crystal, space group, theory, remark, result, observed
Ba₂CoSbO₆, R3̄m, DFT-r2SCAN, -, maximum magnetic moment on an individual atom 2.95 Bohr magnetons; volume magnetization μ_0M 0.00 T; modulus of the electron spin polarization P(E_F) 0.0 %, -
Sr₂Ti₂O₅, P4₂/mmc, DFT-r2SCAN, the magnetic order is undecided, maximum magnetic moment on an individual atom 0.15 Bohr magnetons; volume magnetization μ_0M 0.03 T; modulus of the electron spin polarization P(E_F) 37 %; FM stabilisation energy against the most favourable competing order 2 meV per magnetic atom, -
RbV₂S₂F, P4/mmm, DFT-r2SCAN, -, maximum magnetic moment on an individual atom 2.01 Bohr magnetons; volume magnetization μ_0M 0.00 T; FM stabilisation energy against the most favourable competing order -378.8 meV per magnetic atom, -
LiNiFe₂F₇, P1̄, r2SCAN+U, -, maximum magnetic moment on an individual atom 3.44 Bohr magnetons; volume magnetization μ_0M 0.55 T; FM stabilisation energy against the most favourable competing order -12 meV per magnetic atom, -
Rb₂OsO₄, Cmc2₁, DFT-r2SCAN, -, maximum magnetic moment on an individual atom 0.64 Bohr magnetons; volume magnetization μ_0M 0.00 T; FM stabilisation energy against the most favourable competing order -121 meV per magnetic atom, -
CoNi4Ga5, R-3m, DFT-r2SCAN, -, maximum magnetic moment on an individual atom 1.15 Bohr magnetons; volume magnetization μ_0M 0.12 T; modulus of the electron spin polarization P(E_F) 2 %; FM stabilisation energy against the most favourable competing order 7 meV per magnetic atom, -
C15 TiFe₂, Fd3̄m, DFT-PBE, -, maximum magnetic moment on an individual atom 1.77 Bohr magnetons; volume magnetization μ_0M 0.85 T; modulus of the electron spin polarization P(E_F) 8 %; FM stabilisation energy against the most favourable competing order 40 meV per magnetic atom, "TiFe2 (P63/mmc): ordered moment = 1.4 μB (for Fe, the largest, on the 6h site, at 4 K)"
CuZrF6, I4/m, DFT-r2SCAN, the magnetic order is undecided, maximum magnetic moment on an individual atom 0.81 Bohr magnetons; volume magnetization μ_0M 0.00 T; FM stabilisation energy against the most favourable competing order -1 meV per magnetic atom, -